First-principles data

We ran r²SCAN+U on La3Cu2O7 [Cmcm] and found that its density is 7.11 g/cc and its E_compound − E_competing phases is 28 meV atom⁻¹.
When V5Zn2 [I4/mmm] is calculated with r²SCAN, the maximum ρλ over the transport axes is 73.6 ×10⁻¹⁶ Ω m².
We ran r²SCAN+rVV10 on monolayer GaS on TaSe2 and found that its work of adhesion W_adh for rigid separation is 0.251 J m-2, its height of the monolayer above the substrate surface is 3.40 angstrom, its work function Φ of the contact is 5.61 eV and its vacuum level (VL) shift due to the added sheet is -0.179 eV.
When ThCr2Si2-type Cu2BaS2 is calculated with r²SCAN, the percentage lattice strain Δa/a at 1% volume dilatation is 0.34 and the percent c-axis strain at 1% volumetric strain is 0.31.
When Ir2NiMg3 [Cmmm] is calculated with r²SCAN, the Ni 3d projected DOS at the Fermi level (states/eV per Ni atom) is 0.50 and the Ir 5d projected DOS at the Fermi level (states/eV per Ir atom) is 0.39.
We ran r²SCAN on LaBaO [P4/nmm] and found that its cell volume per atom is 40.2 Å3/atom.
When PtSr4 [P2/m] is calculated with r²SCAN, the lowest zone-center optical phonon frequency (negative if imaginary) is 33.13 cm^-1.
When Pt3Sn(111) on W-terminated WC(0001) is calculated with r²SCAN+rVV10 (remark: this method failed its lab check), the work of separation is 4.80 J m-2, the Wad (capped at 2γ_metal) is 3.42 J m-2 and the angle of contact is 0 degrees.
When MoVTiO6 [P42nm] is calculated with r²SCAN+U, the AFM ordering temperature (TN) is 97 K, the T_ord (mean field) is 178 K, the Curie-Weiss temperature θCW is 73 K, the spin-wave bandwidth is 124 meV, the maximum magnon velocity is 9.4 km/s and the lowest magnon propagation speed is 6.3 km/s.
We ran r²SCAN with spin–orbit coupling on conduction electrons in AlCl3 (aluminum chloride) [C2/m] and found that its 300 K Seebeck coefficient when doped to 1e+18 carriers per cubic centimeter is -564 uV/K, its 300 K Seebeck coefficient when doped to 1e+19 carriers per cubic centimeter is -368 uV/K, its 300 K Seebeck coefficient when doped to 1e+20 carriers per cubic centimeter is -185 uV/K and its 300 K Seebeck coefficient when doped to 1e+21 carriers per cubic centimeter is -65 uV/K.
When La3Te2S [P-3m1] is calculated with r²SCAN+rVV10, the wavelength of the dip in R(λ) is 510 nm and the dip reflectance is 14 %.
We ran HSE06 on CsAlH [R-3m] and found that its theoretical band gap Eg is 0.37 eV.
We ran HSE06 on a learned potential's paths on Na migration by the vacancy mechanism in NaGaCl4 [P212121] (charge: 1, path: the easiest) and found that its activation barrier for hopping is 0.57 eV.
We ran r²SCAN on Rh2GaO6 [P42/mnm] and found that its cell volume per atom is 10.2 Å3/atom.
We ran r²SCAN+rVV10 on Pm-3m MgAg(100) on Cmcm HfGe2(010) and found that its work of separation is 2.23 J m-2, its closest atomic contact across the interface is 2.65 angstrom and its ΔΦ (MgAg relative to HfGe2) is 0.33 eV.
We ran r²SCAN on Ga3NiCa3Ge2 [P-62m] (remark: metallic, and in good metals electrons carry most of the heat) and found that its Pugh's ratio B/G is 1.40, its longitudinal sound velocity vL is 5.10 km/s, its shear wave velocity is 3.08 km/s, its average speed of sound is 3.41 km/s, its characteristic Debye temperature Θ is 376 K and its κL,min is 0.86 W/m-K.
When In2Ag6Cu3 [C2/m] (at the lattice parameters of Au3Ag6In2) is calculated with LDA, the near-Fermi-level density of states (DOS, window half-width ≈ 0.4 eV) is 0.305 states/eV per atom.
When CuSi2P3 [Cc] is calculated with r²SCAN, the bulk modulus is 105 GPa.
When half-Heusler RuZrSb is calculated with r²SCAN, the imaginary part of the interband dielectric function at 0.5 eV is 5.6, the imaginary part of the interband dielectric function at 0.75 eV is 1.3, the imaginary part of the interband dielectric function at 1 eV is 1.6, the imaginary part of the interband dielectric function at 1.25 eV is 2.7, the imaginary part of the interband dielectric function at 1.5 eV is 6.7 and the imaginary part of the interband dielectric function at 2 eV is 4.2.
We ran r²SCAN on AuNa2KO2 [Pnnm] and found that its electron effective mass along c is 1.4 m_0, its electron m* (∥ a) is 1.4 m_0 and its electron effective mass along b is 1.9 m_0.
We ran MS0 on Al6IrCo2Ti3 [Cmmm] and found that its formation energy from the elements is -0.61 eV per atom.
We ran r²SCAN on Pr8B7Cl7 [P-1] and found that its maximum ρλ over the transport axes is 386 ×10⁻¹⁶ Ω m².
When the point defect Mg(Al) in Al2Ag2TeS3 [C2] is calculated with r²SCAN with HSE06 band edges (remark: further charges may be stable), the ε(0/−) − Ev is 0.65 eV and the Ec − ε(0/−) is 1.95 eV.
We ran r²SCAN on MnCr2GeC6Te2 [P3m1] and found that its E_compound − E_competing phases is 78 meV atom⁻¹ and its density of states at the Fermi level is 0.24 per eV per atom.
When WBiNaTeO8 [I-4] is calculated with r²SCAN, the formation energy relative to the convex hull is 36 meV atom⁻¹, the crystal binding energy relative to isolated atoms is 4.71 eV per atom, the density is 6.96 g/cc and the ΔHf (incl. SOC) is -1.622 eV per atom.
We ran r²SCAN+rVV10 on Sr6Ge2NS [P21/c] and found that its Bader partial charge averaged over Sr sites is 1.34 e, its Bader partial charge averaged over Ge sites is -2.21 e, its Bader partial charge averaged over N sites is -2.05 e and its Bader partial charge averaged over S sites is -1.59 e.
When K3Lu(PO4)2 [P21/m] (at 300 K) is calculated with r²SCAN, the wavenumber below which vibrational modes carry 90% of the heat current is 233 cm^-1.
We ran r²SCAN on Ag3Pd20P6 [Fm-3m] and found that its cell volume per atom is 15.0 Å3/atom.
When AgAlS2 (I-42d) is measured, the volume is 20.80 Å³/atom (diffraction). When chalcopyrite silver aluminum sulfide is calculated with AM05, the cell volume per atom is 21.1 Å3/atom.
When ThNI (thorium nitride iodide) [P4/nmm] is calculated with SevenNet-0 (machine-learned potential) (remark: doubtful: it includes the strain energy of another functional's geometry), the formation energy from the elements is -1.89 eV per atom.
When SnPb [R-3m] is calculated with PBEsol (remark: without LO-TO splitting), the highest-frequency Γ mode without LO–TO splitting is 161 cm^-1.
When Ca2Al2Se5 [P-3m1] is calculated with DD-r²SCANH, the theoretical largest eigenvalue gap in the neighborhood of the Fermi level is 2.312 eV and the theoretical HOMO-LUMO gap is 2.312 eV.